Simulation summary

We ran r2SCAN+rVV10 on C38H22Br2N2O6Zn (space group P-1) and found that its energy above hull (E_hull) is 263 meV atom⁻¹, its cohesive energy of the solid is 5.42 eV per atom and its density is 1.85 g cm⁻³.
When RaCeMn2O5 (space group P4/mmm) is calculated with r2SCAN+U, the NN Mn–O separation is 2.04 angstrom, the NN Ce–O separation is 2.49 angstrom and the NN Ra–O separation is 2.85 angstrom.
When MgCdSn2P4 (space group I-4) is calculated with HSE06+SOC, the undoped thermopower at 900 K with ∇T along a is -557 uV/K and the S_c (undoped, 900 K) is -489 uV/K.
We ran WC on a neutral V_Be center (12-fold site) in Be17Ta2 (space group R-3m) (38 atoms/cell) and found that its density of electronic states g(E) within roughly 0.4 eV on either side of the Fermi level is 0.193 states/eV per atom.
We ran r2SCAN on CuMg3O4 (space group Pm-3m) and found that its V/N is 9.2 Å3/atom.
We ran r2SCAN+rVV10 on Mn3Pt (space group P63/mmc) (on the lattice of Mn3Pb) and found that its density of electronic states g(E) within roughly 0.2 eV on either side of the Fermi level is 0.738 states/eV per atom, its spin polarisation near the Fermi level is -53.89 % and its largest single-site spin moment (m_max) is 4.266 μB. When unstrained Mn3Pt (Pm-3m) is measured, the ordered moment is 3 μB (for Mn, 77 K, neutron powder diffraction).
When Ba3GaAlSn2 (space group Imm2) is calculated with PBEsol, the calculated bandgap energy is 0.00 eV.
When AuAg4Sn (space group C2/m) is calculated with r2SCAN, the density of electronic states g(E) within roughly 0.2 eV on either side of the Fermi level is 0.262 states/eV per atom.
We ran r2SCAN+rVV10 on Sr2Co3 (space group P-3m1) and found that its ω_p is 3.20 eV, its RMS Fermi velocity is 4.01 ×10⁵ m/s, its ρ_0λ product is 20.8 ×10⁻¹⁶ Ω m², its lowest plasma frequency ω_p is 1.28 eV, its ω_p,max is 3.81 eV and its resistivity–mean free path product along the best axis is 14.7 ×10⁻¹⁶ Ω m².
When a sheet of InBr3 (space group C2/m) (2 ML) is calculated with PET-OMat-S+D3(BJ) (machine-learned potential), the cleavage energy is 0.19 J/m2.
We ran r2SCAN on Pd2CuAu (space group R-3m) and found that its CIE 1976 lightness is 84, its CIELAB red-green coordinate a* is 0.00, its b* (CIELAB color) is 5 and its chroma C* is 5.
We ran GW (G0W0 from HSE06) on PbSnMgTe3 (space group Imm2) and found that its calculated bandgap energy is 0.52 eV.
We ran r2SCAN on HfTiSe4 (space group Pmn21) and found that its density is 5.898 g cm⁻³, its mean NN distance is 2.481 angstrom, its a is 5.191 angstrom, its b is 5.290 angstrom, its lattice parameter c is 11.12 angstrom and its average distance from the Se site to its first coordination shell is 2.578 angstrom.
When YSc3C2Te2 (space group P3m1) is calculated with r2SCAN, the C_abs/V of a small sphere in water (400–700 nm) is 13 μm²/μm³ and the C_abs/V of a small sphere in water (700–1350 nm) is 4.6 μm²/μm³.
When Sr2Ag2ZrS5 (space group C2/m) is calculated with r2SCAN, the electron effective mass m_n* (density of states) is 0.85 m_e, the N_C (300 K) is 2e+19 cm⁻³, the energy difference between the first and second conduction bands is 1.39 eV, the m_h is 0.64 m_e, the density-of-states mass m_d* for holes is 0.76 m_e and the valence band effective density of states N_v at 300 K is 1.7e+19 cm⁻³.
When a neutral V_Te center (site 4 of 4) in Hf2NbSe2Te4 (space group P3m1) (36 atoms/cell) is calculated with HSE06+D3(BJ), the density of electronic states g(E) within roughly 0.4 eV on either side of the Fermi level is 0.344 states/eV per atom.
When Sr4RhAu (space group P4/mmm) is calculated with r2SCAN, the avg. Bader vol. (Sr) is 24.6 Å3, the avg. Bader vol. (Rh) is 52.8 Å3 and the avg. Bader vol. (Au) is 54.5 Å3.
We ran r2SCAN on W4SiB (space group P4/mcc) and found that its calculated bandgap energy is 0.00 eV.
When the Zr2RhGe2 (31-3) surface (space group C2/m) is calculated with r2SCAN, the surface energy per unit area is 1.65 J/m2.
When a V_Cu center in I-Cu2WS4 (defect formation energy minimized over growth conditions) is calculated with r2SCAN+rVV10 with HSE06 band edges, the energy of formation for net charge 0 with the electron chemical potential at the VBM is 1.61 eV and the energy of formation for net charge -1 with the electron chemical potential at the VBM is 1.81 eV.
We ran r2SCAN+SOC on electrons in MgAs2 (space group I4122) and found that its thermopower S with 1e+18 carriers/cm³ at 300 K is -270 uV/K, its thermopower S with 1e+19 carriers/cm³ at 300 K is -106 uV/K and its thermopower S with 1e+20 carriers/cm³ at 300 K is -78 uV/K.
We ran r2SCAN+rVV10 on a hexagonal Be(0001)/cubic SrTiO3(110) stack and found that its closest atomic contact across the interface is 1.62 angstrom and its interface dipole Δ is 1.51 eV.
We ran r2SCAN on Sr12Zn6In (space group Im-3) and found that its V/N is 37.2 Å3/atom.
We ran r2SCAN on HfPN3 (space group C2/c) (at 300 kelvin) and found that its phononic part of the thermal conductivity is 8.5 W m-1 K-1, its lattice thermal conductivity κ_pure of isotopically pure material is 8.5 W m-1 K-1, its lattice thermal conductivity including grain-boundary scattering (100 nm grains) is 5.1 W m-1 K-1, its phononic thermal diffusivity is 3.5 mm²/s, its C_V is 2.41 MJ/(m³ K) and its C_v-weighted anharmonic phonon linewidth as % of frequency is 1.3.